When TaCo<sub>3</sub>S<sub>4</sub> (space group P-43m) is calculated with BEEF-vdW (remark: not the ground state), the computed bandgap is 0.00 eV. We ran r2SCAN meta-GGA on T′-lanthanum copper oxide (space group I4/mmm) and found that its average volume per atom is 14.3 Å3/atom. As measured, La2CuO4 (Cmce) has a volume of 13.63 Å³/atom (diffraction). We ran evGW0@r2SCAN on strontium tin oxide (SrSnO<sub>3</sub>) (space group C2/m) and found that its computed bandgap is 4.27 eV. When SrSnO3 (Pnma) is measured, the optical gap is 3.88 eV (298 K, direct allowed, undoped sample, UV-visible absorption). When Na<sub>3</sub>AlP<sub>2</sub> (space group Ibam) is calculated with r2SCAN meta-GGA, the c-axis electron effective mass is 0.39 m₀, the a-axis electron effective mass is 0.53 m₀ and the electron effective mass m<sub>e</sub>* along the b direction is 0.65 m₀. We ran DFT (PBEsol) on KPbF<sub>3</sub> (space group Pm-3m) and found that its Δn (n<sub>e</sub> − n<sub>o</sub>) is 0.000. We ran r2SCAN+U+rVV10 on RbNaCo<sub>2</sub>Cl<sub>6</sub> (space group C2/c) and found that its net magnetization is 0.00 Bohr magnetons per atom. When S vacancy in Ag2HgGeSeS3 (space group Cm) (site 4b at 0.37 0.28 0.25) is calculated with HSE06 hybrid DFT (remark: further charges may be stable), the trap level E<sub>t</sub> − E<sub>v</sub> (+2/0) is 0.59 eV and the trap depth E<sub>c</sub> − E<sub>t</sub> (+2/0) is 0.46 eV. When hexagonal Co(10-11) on a hexagonal Si<sub>3</sub>N<sub>4</sub>(10-10) substrate is calculated with r2SCAN+rVV10 (remark: this method failed a lab check: work of separation), the separation work is 2.92 J m-2. We ran r2SCAN+rVV10 with HSE06 band edges on hexagonal GaN(11-20)/rhombohedral La<sub>2</sub>GeI<sub>2</sub>(0001) and found that its valence band offset of GaN with respect to La<sub>2</sub>GeI<sub>2</sub> is -0.951 eV and its conduction band offset of GaN with respect to La<sub>2</sub>GeI<sub>2</sub> is 1.61 eV. We ran r2SCAN meta-GGA on Fr<sub>2</sub>Li<sub>3</sub>GaO<sub>4</sub> (space group Ibam) and found that its Ga 4s orbital occupancy per atom is 0.5, its centre of gravity of the occupied Ga 4s states with respect to the top of the valence band is -4.24 eV, its Ga 4p orbital occupancy per atom is 0.9, its centre of gravity of the occupied Ga 4p states with respect to the top of the valence band is -2.40 eV, its O 2p orbital occupancy per atom is 5.3 and its centre of gravity of the occupied O 2p states with respect to the top of the valence band is -1.07 eV. We ran r2SCAN meta-GGA on Ba<sub>2</sub>CrN<sub>3</sub> (space group P-1) and found that its C<sub>45</sub> is -0.3 GPa, its C<sub>46</sub> is 1.7 GPa and its C<sub>56</sub> is -3.3 GPa. We ran HSE12s on V<sub>2</sub>MoGe<sub>6</sub> (001) (space group C222) (13.2 Å film) and found that its density of states N(E) averaged over approximately E<sub>F</sub> ± 0.2 eV is 0.239 states/eV per atom, its spin polarisation of the electronic states near the Fermi level is -56.58 % and its largest local magnetic moment (spin contribution) is 2.502 Bohr magnetons. We ran r2SCAN meta-GGA on Rh<sub>2</sub>AuZn<sub>3</sub> (space group P4/mmm) and found that its Rh 4d orbital occupancy per atom is 8.8, its Rh 4d-band center vs. E<sub>F</sub> (occupied states) is -2.12 eV, its Au 5d orbital occupancy per atom is 9.8, its Au 5d-band center vs. E<sub>F</sub> (occupied states) is -5.11 eV, its Zn 3d orbital occupancy per atom is 10 and its Zn 3d-band center vs. E<sub>F</sub> (occupied states) is -7.14 eV. When Fm-3m YSe(100) on I4/mmm Ba3In2O6(001) is calculated with r2SCAN+rVV10 (remark: this method failed a lab check: work of separation), the separation work is 2.07 J m-2. We ran r2SCAN meta-GGA on InGaTeO<sub>6</sub> (space group P-31c) and found that its O 2p orbital occupancy per atom is 4.9 and its centre of gravity of the occupied O 2p states with respect to the top of the valence band is -2.28 eV. When NiAs-type aluminium phosphide (at 8 GPa) is calculated with DFT-LDA, the density of states N(E) averaged over approximately E<sub>F</sub> ± 0.2 eV is 0.170 states/eV per atom and the mean carrier speed at the Fermi energy is 5.955 10⁵ m/s.